First-principles data

Task: estimate the DFT (PBEsol) result for A15 V3Si in Pm-3n (compare: elements).
Answer: PBEsol equilibrium volume 12.56 Å³/atom, E_f (PBEsol) -0.513 eV/atom and maximum local magnetic moment (PBEsol) 0.00 Bohr magnetons
As measured, it has a volume of 13.30 Å³/atom (diffraction) and a formation enthalpy of -150.7 kJ/mol (cubic).